r2SCAN+rVV10 run on Ca2MnSbO6 (P21/m), Zn substituting for Mn, 1 in 4 (remark: not the ground state) finished: calculated widest gap in the density of states around E_F = 0.573 eV, calculated highest occupied to lowest unoccupied eigenvalue gap = 0.000 eV
DFT (r2SCAN) run on GaInO4Zn (R3m) finished: calculated widest gap in the density of states around E_F = 1.766 eV, calculated highest occupied to lowest unoccupied eigenvalue gap = 1.766 eV; vs observed: GaInO4Zn (R-3m): band gap = 3.27 eV (powder, optical gap)
HISS run on wurtz-stannite Cu2MgS4Si, S-site Br (site 2 of 3), sublattice concentration 1/16 finished: calculated widest gap in the density of states around E_F = 1.914 eV, calculated highest occupied to lowest unoccupied eigenvalue gap = 1.914 eV, total spin moment m_s of the cell = 1 μ_B, max. atomic spin moment m_s = 0.289 μ_B; vs observed: undoped Cu2MgS4Si (orthorhombic, Pmn21): band gap = 3.2 eV
hybrid DFT (HSE06) run on Al7GaSb8 (P3m1), Al-site Sn (site 3 of 7), sublattice concentration 1/21 (remark: doubtful: a missing or small moment may come from starting with too little spin, or none) finished: calculated widest gap in the density of states around E_F = 0.826 eV, calculated highest occupied to lowest unoccupied eigenvalue gap = 0.000 eV